Calculated properties

At the r²SCAN level, LiWOsGa [F-43m, no. 216] shows a volume of 13.8 Å³/atom. According to r2SCAN+rVV10, BaCl<sub>2</sub> [I4<sub>1</sub>/amd, no. 141] has a volume of 44.4 Å³/atom. When BaCl2 (Fm-3m) is measured, the volume is 32.95 Å³/atom (diffraction). According to r2SCAN+rVV10, BaSn2Bi2 [R-3m] has a volume of 35.6 Å³/atom. At the PET-OMAD-S+D3(BJ) (machine-learned potential) level, Ti<sub>2</sub>Sn<sub>3</sub>S<sub>7</sub>Se<sub>3</sub> [P3m1, no. 156] shows a volume of 20.3 Å³/atom. At the r2SCAN+rVV10 level, Na<sub>2</sub>TbTmSe<sub>4</sub> [P2/m, no. 10] shows a volume of 24.8 Å³/atom. At the r2SCAN+SOC level, delta-Pd<sub>2</sub>Al<sub>3</sub> [P-3m1, no. 164] (pressure: 3 GPa) shows a volume of 15.6 Å³/atom. At the PET-OMAD-S (machine-learned potential) level, Ti<sub>4</sub>BN<sub>3</sub> [R-3m, no. 166] shows a volume of 9.7 Å³/atom. According to r²SCAN, SrIr<sub>2</sub>Ga<sub>2</sub> [P4/nmm, no. 129] has a volume of 19.0 Å³/atom. According to r2SCAN+rVV10, Mg<sub>3</sub>BiSb [P2<sub>1</sub>/m, no. 11] has a volume of 29.6 Å³/atom. At the r²SCAN level, Sr2Ir4Sn3Sb [P-4m2] shows a volume of 22.2 Å³/atom. According to r2SCAN+rVV10, Ag2CdGeTe2Se2 [C2] has a volume of 28.6 Å³/atom. At the r2SCAN+rVV10 level, Cu<sub>2</sub>PuS<sub>3</sub> [P2<sub>1</sub>/m, no. 11] shows a volume of 19.1 Å³/atom. At the r2SCAN+rVV10 level, Li2MgSiTe2Se2 [#1] shows a volume of 26.8 Å³/atom. According to DFT-LDA, Mg<sub>2</sub>In [Pmmn, no. 59] has a volume of 22.4 Å³/atom. According to r²SCAN, BiCuOSe [P4/nmm] has a volume of 17.3 Å³/atom. According to MACE-MPA-0 (machine-learned potential), CdHg3Se2Te2 [R3m] has a volume of 33.8 Å³/atom. According to r2SCAN+U, Na<sub>2</sub>CaCuF<sub>6</sub> [P2<sub>1</sub>/c, no. 14] has a volume of 12.9 Å³/atom. At the optB88-vdW level, La<sub>2</sub>RuC [Immm, no. 71] shows a volume of 26.2 Å³/atom. At the r²SCAN level, Ta5V3W2Ru2 [I4mm] shows a volume of 15.7 Å³/atom. At the SevenNet-l3i5 (machine-learned potential) level, Si<sub>2</sub>SO<sub>3</sub> [C2, no. 5] (C2 ordering, 38% unlike pairs) shows a volume of 16.6 Å³/atom. According to r²SCAN, CaMg<sub>3</sub>Hf<sub>4</sub>Co<sub>6</sub> [Pm, no. 6] has a volume of 16.4 Å³/atom. According to HSE, CaPdAg<sub>4</sub> [F-43m, no. 216] ((111)-plane biaxial strain: +0.5%) has a volume of 19.8 Å³/atom. At the r²SCAN level, NbSb [P6<sub>3</sub>/mmc, no. 194] shows a volume of 21.2 Å³/atom. According to r²SCAN, stannite Cu<sub>2</sub>HgSnS<sub>4</sub> has a volume of 21.3 Å³/atom. According to r2SCANh, LiZn2Ga5P8H4 [I-4m2] has a volume of 17.1 Å³/atom. According to GGA-PBEsol, Fe<sub>2</sub>Pd<sub>9</sub>Bi [I4/mmm, no. 139] (pressure: 10 GPa) (remark: not the ground state) has a volume of 14.3 Å³/atom. At the r2SCAN+rVV10 level, Cu<sub>3</sub>Nb<sub>2</sub>N<sub>3</sub>S [P6<sub>3</sub>/mmc, no. 194] shows a volume of 12.6 Å³/atom. At the SOGGA11 level, Sr<sub>2</sub>Ag<sub>2</sub>PtO<sub>2</sub>Se<sub>2</sub> [I4/mmm, no. 139] shows a volume of 19.5 Å³/atom. At the HISS level, Zr<sub>5</sub>Li [P4/mmm, no. 123] shows a volume of 22.8 Å³/atom. At the r²SCAN level, Sc<sub>2</sub>Ta<sub>3</sub>Ir<sub>5</sub> [Pmma, no. 51] shows a volume of 16.5 Å³/atom. According to r2SCAN+U, Li<sub>4</sub>NiMn<sub>3</sub>(PO<sub>4</sub>)<sub>4</sub> [Pm, no. 6] has a volume of 10.5 Å³/atom. According to r²SCAN, ScTa<sub>2</sub>S<sub>4</sub> [Imm2, no. 44] has a volume of 18.4 Å³/atom.